Calculated properties

| compound | symmetry | system | theory | remark | atomic volume [Å³ per atom] | observed |
|---|---|---|---|---|---|---|
| orthorhombic La2NBr2Cl | Ibam | - | r2SCAN | - | 26 | - |
| Pr2NiPtO6 | P21/c | - | r2SCAN | - | 12 | - |
| monoclinic Sc2Zr3Si4 (scandium zirconium silicide) | P2_1/c | - | PBE | - | 19 | - |
| trigonal LiEuCu2P2 (lithium europium copper phosphide) | P-3m1 | - | r2SCAN | - | 16 | - |
| Cs2BaCaCl6 | Fm-3m | - | r2SCAN+rVV10 | - | 36 | - |
| orthorhombic MnPu2N3 (manganese plutonium nitride) | Immm | - | r2SCAN | - | 13 | - |
| tetragonal NdRh4B4 (neodymium rhodium boride) | P4_2/nmc | - | r2SCAN | - | 12 | - |
| rhombohedral Na2CuBe3P3 (sodium copper beryllium phosphide) | R3m | - | PBEsol | - | 16 | - |
| tetragonal Y2ScInN4 (yttrium scandium indium nitride) | P4mm | - | PET-OMAD-S (machine-learned potential) | - | 13 | - |
| orthorhombic ZnZrNb2N4 (zinc zirconium niobium nitride) | Pnnm | - | r2SCAN | - | 11 | - |
| LaAlF6 | C2/m | - | r2SCAN+rVV10 | - | 12 | - |
| rhombohedral LuAgOSe | R-3m | - | r2SCAN+rVV10 | - | 18 | - |
| rutile SnO2 | P4_2/mnm | relaxed from the Pnnm structure | rigid-ion Morse (force field) | - | 12 | volume 11.91 Å³/atom (diffraction) |
| TlBS3 | P21/c | - | PBE | - | 23 | volume 21.44 Å³/atom (diffraction) |
| hexagonal TaMoN2 (tantalum molybdenum nitride) | P-6m2 | - | r2SCAN | - | 10 | - |
| tetragonal BeF2 (beryllium fluoride) | P4_2/mmc | - | PBE | - | 21 | BeF2 (P6222): volume 12.43 Å³/atom (diffraction) |
| cubic ZnNb2S4 (zinc niobium sulfide) | Fd-3m | ISPIN = 1 | r2SCAN+rVV10 | - | 19 | - |
| B2 ZrRu | - | - | PBE | - | 17 | volume 17.16 Å³/atom (diffraction) |
| AlB3P4 | Imm2 | - | PBE+D3(BJ) | - | 17 | - |
| ceria (CeO2) | Fm-3m | - | LDA | - | 13 | volume 13.19 Å³/atom (295 K, diffraction) |
| cubic BAs | - | under uniaxial strain of +1.6% in the [001] direction | MACE-MPA-0 (machine-learned potential) | - | 14 | unstrained BAs (F-43m): volume 13.63 Å³/atom (diffraction) |
| KSnAs | P63mc | - | LDA | - | 29 | volume 31.13 Å³/atom (diffraction) |
| rhombohedral Al3MoO6 (aluminum molybdenum oxide) | R-3 | - | HSE06 | - | 9 | - |
| CsLa2CuSe4 | Cmcm | - | r2SCAN | - | 30 | volume 29.83 Å³/atom (diffraction) |
| orthorhombic Mn-Fe-Ni compound MnFeNi2 | Pmmm | - | MEAM (force field) | not the ground state | 12 | - |
| orthorhombic Pb2LaNbO6 (lead lanthanum niobium oxide) | Pmm2 | under uniaxial strain of -1% in the [001] direction | PBEsol | - | 17 | - |
| LiScIn2 | P4/mmm | - | PBEsol | - | 20 | - |
| trigonal Al2PSb | P3m1 | under biaxial strain of -4.5% in the (0001) plane | PET-OMat-S (machine-learned potential) | - | 24 | - |
| trigonal Al-Ir-Ag-Cu compound AlIrAgCu | P3m1 | - | PBEsol | - | 14 | - |
| cubic Li-Pd-Ga compound Li2PdGa | F-43m | - | optB88-vdW | - | 14 | - |
| tetragonal AlGaSb2 (aluminum gallium antimonide) | P-4m2 | - | PBE | - | 30 | - |
| orthorhombic Rb-Au compound Rb2Au3 | Immm | - | r2SCAN | - | 29 | volume 28.51 Å³/atom (diffraction) |